DFT results

tetragonal CaB₂C₂ (space group I4/mcm) by r²SCAN → density 2.70 g/cm³, cohesive energy 6.37 eV/atom
orthorhombic TaMo₃ (space group Cmmm) by PET-OMAD-S (machine-learned potential) → volume 15.8 Å³/atom
orthorhombic ordered Sc₀.₅In₀.₅N (space group Pmmn) by GGA-PBEsol → mean electron mass 0.81 m_e
carobbiite (potassium fluoride) by r2SCAN+D3(BJ)-ATM (remark: doubtful) → hole mass (harmonic mean over directions) 2.815 m_e
trigonal ordered Al₀.₅Ga₀.₅N (space group P3m1), uniaxially strained by -1% along [1-100] by optB86b-vdW → hole mass (harmonic mean over directions) 0.606 m_e, energy relative to the unstrained cell 1.072 meV/atom, uniaxial stress, positive in tension -3.015 GPa
hexagonal ThIr₃B₂ (space group P6/mmm) by r²SCAN → net moment 0.03 μB/atom
cubic GdOsGa₃ (space group Pm-3m) by r²SCAN → shear modulus 70 GPa, Young's modulus 178 GPa
HgAl2Te4 (space group I-4) by PET-OMAD-S (machine-learned potential) → energy of formation -0.34 eV/atom
TlMo3Se3 (space group P63/m) by r2SCAN+rVV10 → net moment 0.00 μB/atom
body-centered cubic metallic lead by GGA-PBE → density of states within about 0.2 eV of the Fermi level 0.571 states/eV per atom, mean Fermi velocity 13.66 10⁵ m/s
zinc-blende aluminium phosphide, under 6 GPa pressure by PBEsol on HSE06 bands with spin–orbit coupling → electron mobility at 300 K (mean over directions) 618.5 cm²/(V s), hole mobility at 300 K (mean over directions) 100.6 cm²/(V s); vs observed: AlP (zincblende, F-43m) at ambient pressure: electron mobility = 80 cm²/(V s) (300 K, high-purity)
Ba6PdPt (space group P312) by r2SCAN, from the optical spectrum → plasma energy of the free electrons 1.95 eV
tetragonal TiInN₂ (space group P4/mmm), (1+1) SL by r²SCAN → density of states within about 0.4 eV of the Fermi level 0.429 states/eV per atom
monoclinic CaMgPt₂O₆ (space group C2/m), temperature: 300 by r²SCAN → lattice thermal conductivity in its best direction at 300 K by the Boltzmann equation in r2SCAN 23.89 W/(m K), lattice thermal conductivity in r2SCAN at 300 K in the worst direction 5.29 W/(m K), ratio of the lattice thermal conductivity in r2SCAN at 300 K in the best direction to that in the worst 4.5, mean lattice thermal conductivity with one isotope of each element at 300 K by the Boltzmann equation in r2SCAN 17.43 W/(m K), mean width of the phonons, as a share of their frequency, in r2SCAN at 300 K 0.9 %, share of the heat-carrying phonons' scattering that is by four-phonon collisions at 300 K by the Boltzmann equation in r2SCAN 5 %
tetragonal LaB₂C₂ (space group P4/mbm) by a learned potential, quasi-harmonic to first order, on a structure that the potential relaxed and DFT didn't → mean linear thermal expansion at 300 K by a learned potential 5.1 10⁻⁶/K, mean linear thermal expansion from 300 to 1000 K by a learned potential 6.4 10⁻⁶/K, mean Grüneisen parameter at 300 K by a learned potential 1.16, thermal pressure coefficient at 300 K by a learned potential 2.39 MPa/K, thermal expansion along a at 300 K by a learned potential 1.3 10⁻⁶/K, thermal expansion along b at 300 K by a learned potential 1.3 10⁻⁶/K
cubic calcium disilicide (space group Fm-3m) by GGA-PBEsol → energy of formation 0.44 eV/atom; vs observed: CaSi2 (6-layer polytype, R-3m): formation enthalpy = -113.4 kJ/mol (powder, 298 K, Knudsen effusion mass spectrometry and microbalance)
rhombohedral lithium chromate (space group R-3) by r²SCAN → volume 12.4 Å³/atom; vs observed: volume = 12.68 Å³/atom (diffraction)
orthorhombic iron diarsenide (space group Pnnm) by HSE → theoretical band gap 1.31 eV; vs observed: band gap = 0.2 eV (marcasite, single crystal, electrical resistivity)
tetragonal La₂Ni₃Bi₄ (space group P4mm) by r2SCAN+rVV10 → energy of formation -0.53 eV/atom
MnInO3 (space group P63cm) by r2SCAN+U → density 6.24 g/cm³, energy above competing phases 0 meV/atom
Th2Ni3S2 (space group Cmcm) by r²SCAN → density 8.89 g/cm³, energy above competing phases 258 meV/atom, cohesive energy 5.54 eV/atom, states at Fermi level 0.48 per eV per atom
tetragonal iron(II) telluride (space group I-4m2) by r²SCAN → largest atomic moment 3.27 μB, magnetisation 0.00 T; vs observed: FeTe (P4/nmm): ordered moment = 2.3 μB (for Fe, approximate)
tetragonal Ac₂AlTiO₆ (space group I4/mmm) by r2SCAN+U → shear modulus 88.6 GPa, Young's modulus 230 GPa
orthorhombic K₃Ra₂BaSb₃ (space group Imm2) by HSE → theoretical least direct gap 1.60 eV
GeSiH2 (space group P213) by r²SCAN → theoretical band gap 3.17 eV
Nb2CuC (space group P63/mmc), wavelength: 800, thickness: 10 by GGA-PBEsol → yellowness b* -1, chroma C* 7, share of sunlight that a flat surface absorbs 44 %, transmittance of daylight through a film 10 nm thick 27 %, width of the hyperbolic range of photon energy 0.00 eV, contrast of the reflectance between polarisations at 800 nm 10 points
Ca3H4Br2 (space group I4/mmm) by r2SCAN+rVV10 → electrons' least distance to the next band, among the states near their edge 1.77 eV, holes' least distance to the next band, among the states near their edge 1.00 eV, mean mass of the heavier carrier 1.90 mₑ, ratio of the heavier carrier's mean mass to the lighter one's 2.24
tetragonal KNaTe (space group P4/nmm) by LDA → mean electron mass 0.21 m_e
Mg-doped Al₁₃Ga₂₃N₃₆ by HSE06 with charge correction, and PBE+U band edges corrected to HSE06 → level above the valence edge 0.4416 eV
trigonal Li₂MgS₂ (space group P-3m1) by HSE → theoretical band gap 4.63 eV
cubic Nb₃N₄ (space group Pm-3m) by r²SCAN → density 7.05 g/cm³, energy above competing phases 138 meV/atom, cohesive energy 6.57 eV/atom, states at Fermi level 0.25 per eV per atom
cadmium metagermanate ilmenite (space group R-3) by HSE → theoretical band gap 3.38 eV